Task: estimate the r²SCAN+rVV10 result for Mg$_4$MnTe$_4$Se (I$\bar{4}$, tetragonal).
Answer: compression modulus 42 GPa

Task: estimate the HSE06 result for Hf2ZrGeO8 (I-42m).
Answer: calculated minimum direct band gap 6.09 eV, bandgap calculated with spin–orbit coupling (SOC) 5.99 eV and calculated lowest direct bandgap including spin-orbit interaction 6.09 eV

Q: What does r²SCAN+rVV10 give for SrSbAs (Cmm2)?
A: The nearest-neighbour As–As distance is 2.53 Å, the nearest-neighbour Sb–Sb distance is 2.90 Å and the Sr–As nearest-neighbor distance is 3.29 Å.

Task: estimate the r2SCAN result for Mg8Rh2Ag (C2/m).
Answer: EFG V$_{zz}$ (Rh) -1.07 ×10²¹ V/m², η of the EFG at Rh 0.20, EFG V$_{zz}$ (Ag) -3.53 ×10²¹ V/m² and η of the EFG at Ag 0.76

Q: What does r2SCAN give for B31 manganese monophosphide?
A: The site magnetic moment (max.) is 2.25 μ_B, the saturation magnetization is 0.00 T, the absolute spin polarisation at the Fermi level is 0.00 % and the energy advantage of parallel spin alignment over the best alternative arrangement is -26 meV per magnetic atom.
Experimentally, MnP (Pnma) has an ordered moment of 1.3 μB (for Mn) and a saturation moment per atom of 0.6 μB (low-temperature saturation value).

Q: What does HSE06 give for the (31-1) surface of Ca2NiRuO6 (C2/m) (ending in half a plane of O over half a plane of O and O, from the bulk band edges)?
A: The VBM depth below vacuum is 6.93 eV.

Q: What does r2SCAN give for strontium yttrate (Cmcm, orthorhombic)?
A: The hole effective mass along c is 1.2 m_e, the m*$_h$,a is 9.4 m_e and the hole effective mass along [010] is 17 m_e.

Q: What does r2SCAN give for Ba$_2$YAg$_5$S$_6$ (C2/m, monoclinic) ((010)-plane biaxial strain: -0.5%)?
A: The lowest zone-centre optic mode frequency (negative when imaginary) is 31.90 cm^-1, the ε$_∞$ (isotropic average) is 6.475 and the long-wavelength refractive index n$_∞$ averaged over polarisation directions is 2.545.

Task: estimate the LDA result for rubidium dibromoiodate (R$\bar{3}$m, rhombohedral).
Answer: lowest zone-centre optic mode frequency (negative when imaginary) 51.63 cm^-1

Q: What does r²SCAN+U give for Ag2Mn(BO3)2 (R-3)?
A: The Néel transition temperature is 62 K, the T$_{MF}$ is 106 K, the Curie–Weiss temperature is 101 K, the magnon bandwidth W is 27 meV, the highest magnon speed is 1.4 km/s and the min. magnon speed is 0.32 km/s.

Task: estimate the r2SCAN result for antiperovskite Mn$_3$PdN.
Answer: interband ε$_2$ at 3 eV 14 and interband ε$_2$ at 5 eV 7.2

Q: What does r²SCAN+rVV10 give for La$_4$AuTeSe$_2$ (P2/m, monoclinic)?
A: The enthalpy of formation is -1.77 eV/atom.